hexagonal HfNbN2 (P-6m2) by SevenNet-0 (machine-learned potential) -> Hill-averaged shear modulus G_H 130.7 GPa, VRH-averaged elastic modulus E 340.6 GPa, elastic stiffness coefficient c11 426.9 GPa, elastic stiffness coefficient c12 165.8 GPa, elastic stiffness coefficient c13 197.0 GPa, elastic stiffness coefficient c33 694.5 GPa
tetragonal CrSeF (I4_1md) by DFT-PBE -> atomic volume 19.0 A^3/atom
orthorhombic VCoAs (Pnma) by DFT-r2SCAN -> computed E_g 0.23 eV
MnSO3 (R-3) by r2SCAN+U -> maximum magnetic moment on an individual atom 4.26 μB, saturation magnetic polarisation J_s 0.00 T, energy advantage of parallel spin alignment over the best alternative arrangement -12 meV per magnetic atom
Sr2ScPaO6 (Fm-3m), no spin by DFT-r2SCAN -> atomic volume 15.1 A^3/atom
rock-salt NbC (Fm-3m), -0.8% biaxial strain in the (111) plane by MEAM (force field) -> softest optical mode frequency at q = 0 (negative if unstable) 522.2 1/cm
rhombohedral Na2S (R3m) by r2SCAN+rVV10 -> min ω_opt(Γ) 68 1/cm, highest zone-centre vibrational frequency including the LO shift 310 1/cm, average frequency ω_avg of the polar lattice vibrations 156 1/cm
trigonal SnSSe (P3m1), freestanding sheet, thickness of 3 layers by PBE+D3(BJ) -> energy of cleavage 0.35 J m⁻²
orthorhombic TiMo (Cmmm) by DFT-r2SCAN -> density of electronic states g(E) within roughly 0.2 eV on either side of the Fermi level 1.103 states/eV per atom, Fermi velocity averaged over the Fermi surface 4.659 10⁵ m/s, Drude plasma energy ħω_p averaged over directions 6.963 eV, orientation-averaged ρλ product 5.716 10⁻¹⁶ Ω m²
rhombohedral GaAlN2 (R3m) by DFT (LDA) -> m_e* 0.23 m_0
triclinic CrVO3(PO4) (P1) by r2SCAN+U -> density ρ 3.48 g cm⁻³, signed distance to the hull of all other phases (positive above) 69 meV per atom
AuInO2 (I-42d) by HSE06 with spin-orbit coupling -> energy gap E_g from HSE06 with spin-orbit interaction 0.00 eV, signed inversion gap at the HSE06 level (positive if normal, negative if inverted) -1.38 eV
EuPtCd (Pnma) by DFT-r2SCAN -> density ρ 11.03 g cm⁻³, signed distance to the hull of all other phases (positive above) -41 meV per atom, cohesive energy per atom 3.81 eV/atom, DOS at the Fermi level 0.58 per eV per atom
tetragonal Ca2BiH (P4/nmm) by DFT-HSE06 -> computed smallest direct gap 1.76 eV
monoclinic ScAl3N4 (Cm) by DFT-PBEsol -> bulk modulus B 180 GPa
GaSb, doped with 10^19.95 cm⁻³ Zn, grown at 700 °C with anion share 0.7 and 10^−1 bar of hydrogen, annealed at 400 °C by r2SCAN -> log10 of the hole concentration in cm⁻³ 19.95, log10 of the compensating charge concentration in cm⁻³ 14.48, dopant supersaturation -0.614 eV
tetragonal TiSe2 (I4_1/amd) by WC -> E_f -1.00 eV/atom
LiFeO2 (Pnnm) by r2SCAN+U -> maximum magnetic moment on an individual atom 3.94 μB, saturation magnetic polarisation J_s 0.00 T, energy advantage of parallel spin alignment over the best alternative arrangement -200 meV per magnetic atom; vs experiment: LiFeO2 (tetragonal, I41/amd): ordered moment 4.5 μB (for Fe, 77 K)
double perovskite Ca2LuSbO6 by DFT-r2SCAN -> E_f -2.95 eV/atom
monoclinic (NH4)2HPO4 (P2_1/c) by r2SCAN+rVV10 -> density ρ 1.70 g cm⁻³, signed distance to the hull of all other phases (positive above) -4 meV per atom, cohesive energy per atom 3.94 eV/atom; vs experiment: density 1619 kg/m³ (293 K)
rhombohedral AuNi3 (R-3m) by DFT-PBEsol -> density ρ 12.52 g cm⁻³, average nearest-neighbor distance 2.473 Å, cell parameter a 2.636 Å, unit cell dimension c 24.68 Å, mean Ni-site bond distance (CN = 12) 2.574 Å
hexagonal InGaO3, -1.6% uniaxial deformation along [0001] by DFT (LDA) -> computed E_g^dir 1.768 eV; vs experiment: unstrained InGaO3 (β-Ga2O3 type, C2/m): band gap 3.3 eV (approximate)
MgZnSSe (P3m1), +3% biaxial strain in the (0001) plane, other dimensions held by DFT-r2SCAN -> strain energy 15.99 meV per atom, ⟨σ_∥⟩ (tension positive) 3.606 GPa
orthorhombic GeSiO4 (Cmmm) by SevenNet-l3i5 (machine-learned potential) -> atomic volume 8.8 A^3/atom
orthorhombic IrCuGe (Fdd2) by DFT-r2SCAN -> density ρ 13.51 g cm⁻³, signed distance to the hull of all other phases (positive above) 162 meV per atom, cohesive energy per atom 5.03 eV/atom, DOS at the Fermi level 0.15 per eV per atom
hexagonal Li3Mg3GaPb2 (P-62m) by DFT-r2SCAN -> atomic volume 21.1 A^3/atom
rhombohedral Al4P3As (R3m) by PET-MAD-S 1.6 (machine-learned potential) -> elastic stiffness coefficient c44 39.98 GPa, isotropic Poisson ratio (VRH) 0.253, empirical Vickers hardness estimate 6.853 GPa, longitudinal wave speed c_L in a polycrystal 7.109 km s⁻¹, transverse sound velocity v_t of the polycrystalline aggregate 4.090 km s⁻¹, elastic Debye temperature θ_D 489.4 K
orthorhombic Rb2CoH5 (Cmcm) by DFT-r2SCAN -> density ρ 3.03 g cm⁻³, cohesive energy per atom 2.44 eV/atom
antifluorite Mg2Sn (Fm-3m) by DFT-PBE (remark: without LO-TO splitting) -> highest optical phonon frequency at Γ 210 1/cm; vs experiment: highest zone-centre phonon 221 cm⁻¹ (antifluorite, ceramic, 300 K, Raman spectroscopy)
1144-type RbSrFe4As4 by DFT-r2SCAN -> maximum magnetic moment on an individual atom 2.90 μB, saturation magnetic polarisation J_s 0.00 T, abs(P(E_F)) 0.0 %, energy advantage of parallel spin alignment over the best alternative arrangement -242 meV per magnetic atom
tetragonal LiGaGeO4 (P4_122) by r2SCAN+rVV10 -> density ρ 5.36 g cm⁻³, signed distance to the hull of all other phases (positive above) 5 meV per atom, cohesive energy per atom 4.99 eV/atom
orthorhombic GaTeCl (Pnnm) by G0W0 from r2SCAN (with r2SCAN's spin-orbit coupling added) -> computed minimum direct band gap (G0W0+SOC) 3.38 eV, computed difference between the direct and fundamental band gaps (G0W0+SOC) 0.00 eV